Q: What does r2SCAN+rVV10 give for C₆H₁₈F₄O₂P₂Si [P2₁/c]?
A: The magnitude of the O quadrupole coupling constant is 7.03 MHz and the highest O NQR frequency is 2.06 MHz.

Task: estimate the r2SCAN with HSE06 band edges result for scandium-site cobalt (Co_Sc) in monoclinic ScSr₂SbO₆ (defect formation energy minimized over growth conditions) (remark: further charges may be stable).
Answer: energy of formation for net charge 0 with the electron chemical potential at the VBM 0.47 eV, energy of formation for net charge -1 with the electron chemical potential at the VBM 2.76 eV and energy of formation for net charge -2 with the electron chemical potential at the VBM 7.71 eV

Task: estimate the r2SCAN meta-GGA result for RaBF₄Cl [Pmn2₁].
Answer: principal component of the electric field gradient at the chlorine site 1.19 ×10²¹ V/m², ηQ(Cl) 0.13, magnitude of the Cl quadrupole coupling constant 2.36 MHz and highest Cl NQR frequency 1.18 MHz

Q: What does r2SCAN+rVV10 give for cadmium arsenide (CdAs₂) [P4₁2₁2]?
A: The B/G is 2.40, the P-wave velocity VP is 3.90 km/s, the vt is 2.02 km/s, the average sound velocity is 2.26 km/s, the TD is 224 K and the κ_min is 0.49 W m⁻¹ K⁻¹.

Q: What does r2SCAN meta-GGA give for intermetallic BaSr₄Ca [C2/m]?
A: The smallest strontium–strontium separation d_min is 4.16 Å, the Sr–Ca nearest-neighbor distance is 4.17 Å and the Ba–Sr nearest-neighbor distance is 4.25 Å.

Q: What does r2SCAN+SOC give for a (010)-oriented surface of calcium gold tin nitride (Ca₄AuSnN₂) [Amm2] (thickness t = 8.7 Å) (remark: doubtful: it includes the strain energy of another functional's geometry)?
A: The surface energy γ is 1.1 J m⁻².

Q: What does PET-OMAD-S (machine-learned potential) give for Zn₃Ba₃SbAs₂H₃ [R3]?
A: The frequency of the lowest Γ-point optical mode (negative values denote imaginary frequencies) is 68.42 cm-1.

Task: estimate the HSE06 hybrid DFT result for RuKIO₆ [P312].
Answer: computed direct band gap 1.95 eV

Q: What does DFT (PBEsol) give for corundum-type V₂O₃ [R3̄c] (-0.5% (112̄0) biaxial strain)?
A: The electronic density of states near the Fermi level (within about 0.2 eV) is 0.312 states/eV per atom, the spin polarization ratio near the Fermi energy is 26.78 % and the largest single-site spin moment (m_max) is 1.010 μ_B.
When unstrained V2O3 (R-3c) is measured, the ordered moment is 1.2 μB (for V).

Task: estimate the r2SCAN with spin–orbit coupling result for valence-band holes in ordered ZnSe₀.₇₅S₀.₂₅ [P4̄3m].
Answer: Seebeck coefficient (1e+18 cm⁻³ doping, 900 K) 688 μV/K, Seebeck coefficient (1e+19 cm⁻³ doping, 900 K) 491 μV/K, Seebeck coefficient (1e+20 cm⁻³ doping, 900 K) 299 μV/K and Seebeck coefficient (1e+21 cm⁻³ doping, 900 K) 142 μV/K

Q: What does r2SCAN meta-GGA give for Sr2Ag3Sn [Pmc21]?
A: The unscreened Drude ħω_p is 2.76 eV, the minimum Drude plasma frequency over polarization directions is 2.05 eV, the energy of the lowest plasmon mode is 8.97 eV, the localised surface plasmon Q factor (−ε1/ε2) for 633 nm light is 0.20, the solar absorptivity of the opaque material is 43 % and the luminous transmittance T_lum for a 10 nm thin film is 28 %.

Task: estimate the r2SCAN+rVV10 result for OsCs₂Br₂Cl₄ [I4/mmm].
Answer: Os–Cl nearest-neighbor distance 2.34 Å, Os–Br nearest-neighbor distance 2.51 Å and Cs–Cl nearest-neighbor distance 3.63 Å

Task: estimate the MPB, on r2SCAN+rVV10 with the gap of HSE06 result for alpha-GaGeTe.
Answer: min. pitch of two adjacent waveguides operating at 1550 nm 1049 nm

Q: What does PET-OMat-S+D3(BJ) (machine-learned potential) give for silver zinc indium selenide (AgZn₂InSe₄) [I4̄2m]?
A: The frequency of the lowest Γ-point optical mode (negative values denote imaginary frequencies) is 36.92 cm-1.

Q: What does r2SCAN+rVV10 give for P-3m1 SiTe2(10-10) on Fm-3m Rh2P(111)?
A: The work of separation is 1.80 J m⁻², the shortest distance across the interface is 2.33 Å and the contact potential difference Φ(film) − Φ(substrate) is 0.04 eV.

Q: What does r2SCAN with spin–orbit coupling give for Cu₂YLaO₂Se₂ [P4mm]?
A: The thermopower S (undoped, T = 900 K) is -534 μV/K.

Q: What does r2SCAN+rVV10 with the gap of G0W0 from r2SCAN, with independent particles give for platinum thorium selenide (Pt₂ThSe₄) [I4₁/a] (gap: G0W0, wavelength: 248, period: 100, width: 30, height: 150)?
A: The Re(ñ) of the film at 248 nm is 2.86 and the k_film(248 nm) is 1.77.

Q: What does HSE06 hybrid DFT give for sulfur-site fluorine (F_S) in SiS₂ [P2₁/c] (at (0.25, 0.14, 0.49) on a 4e lattice site)?
A: The ε(+1/0) − Ev is 2.20 eV, the donor ionization energy (+1/0) is 1.88 eV, the acceptor ionization energy (0/-1) is 2.55 eV and the Ec − ε(0/-1) is 1.53 eV.

Task: estimate the HSE06+D3(BJ) result for C₈H₂₀Cu₂I₂N₄S₄ [P1̄].
Answer: computed energy gap 3.2 eV

Task: estimate the HSE06 hybrid DFT result for cobalt protactinium tin oxide (CoPa₂SnO₈) [Cmmm].
Answer: max. abs. magnetic moment per Co atom (within atomic spheres) 2.62 μ_B

Task: estimate the HSE06 hybrid DFT result for B on Ga's site next to interstitial H in zinc-blende GaAs [F-43m].
Answer: μ_spin(q = +1) 0 μ_B, μ_spin(q = 0) 1 μ_B and μ_spin(q = -1) 0 μ_B

Q: What does r2SCAN meta-GGA give for KGdMo2O8 [P-1]?
A: The shear modulus is 27.8 GPa, the E-modulus is 70.6 GPa, the ν is 0.27, the crystal density is 4.95 g/cm^3, the bulk modulus of elasticity is 50.5 GPa and the elastic anisotropy (universal index) is 0.47.

Task: estimate the r2SCAN+rVV10 result for La4IrTe3 [Cmmm] (remark: metallic, and in good metals electrons carry most of the heat).
Answer: P-wave velocity VP 3.58 km/s, vt 1.83 km/s, average sound velocity 2.05 km/s, TD 192 K and κ_min 0.40 W m⁻¹ K⁻¹

Task: estimate the r2SCAN+D3(BJ) result for C₅H₁₂Cl₂N₄OZn [P1̄] (remark: doubtful: two programs disagree under rVV10).
Answer: lattice parameter a 7.473 Å
In experiments on it, a = 7.878, b = 7.895, c = 9.16 Å (single crystal, 100 K, single-crystal X-ray diffraction, on the paper's own axes).

Q: What does DFT (PBEsol) give for SiO₂(112) [Cc] (remark: may be polar)?
A: The surface energy γ is 1.7 J m⁻².
Experimentally, SiO2 (phase not stated) has a mean surface energy of 0.307 J/m² (silica).

Q: What does r2SCAN meta-GGA give for intermetallic MgTiCo₄(110) [F4̄3m] (outermost layer half a layer of Co, subsurface MgTiCo₂)?
A: The μ_loc (topmost Co atoms) is 2.03 μ_B and the μ_loc (topmost Ti atoms) is 0.92 μ_B.

Task: estimate the r2SCAN with HSE06 band edges result for an oxygen vacancy (V_O) in minrecordite CaZnC₂O₆.
Answer: ε(+2/+1) − Ev 2.32 eV, Ec − ε(+2/+1) 3.86 eV, ε(+1/0) − Ev 2.40 eV, donor ionization energy (+1/0) 3.78 eV, acceptor ionization energy (0/-1) 5.02 eV and Ec − ε(0/-1) 1.16 eV

Q: What does r2SCAN+rVV10 give for C₁₃H₅ClO₉Ru₃ [P1̄]?
A: The average volume of ruthenium atoms by Bader partitioning is 14.8 Å^3, the average volume of hydrogen atoms by Bader partitioning is 6.5 Å^3, the average volume of carbon atoms by Bader partitioning is 10.2 Å^3, the average volume of oxygen atoms by Bader partitioning is 19.4 Å^3 and the average volume of chlorine atoms by Bader partitioning is 27.8 Å^3.

Q: What does r2SCAN meta-GGA give for intermetallic Ti₂RhPt [P4/mmm]?
A: The intensity reflection coefficient at 450 nm is 50 %, the intensity reflection coefficient at 550 nm is 53 %, the intensity reflection coefficient at 633 nm is 58 % and the intensity reflection coefficient at 650 nm is 59 %.

Q: What does r2SCAN meta-GGA give for intermetallic MoRh₂Cu [Pmmn]?
A: The electronic density of states at the Fermi level N(EF) is 0.46 per eV per atom.

Q: What does r2SCAN+rVV10 with HSE06 band edges give for a film of BaAu₂P₄(001) [Fddd] on InF₃(011̄2) [R3̄c]?
A: The conduction band discontinuity ΔEc (positive if higher in the film) is -0.277 eV.

Q: What does r2SCAN meta-GGA give for lanthanum praseodymium manganese silicide (LaPrMn₄Si₄) [P4/mmm]?
A: The crystal density is 5.55 g/cm^3, the formation energy with respect to competing phases is -1 meV/atom and the density of states at the Fermi energy is 0.48 per eV per atom.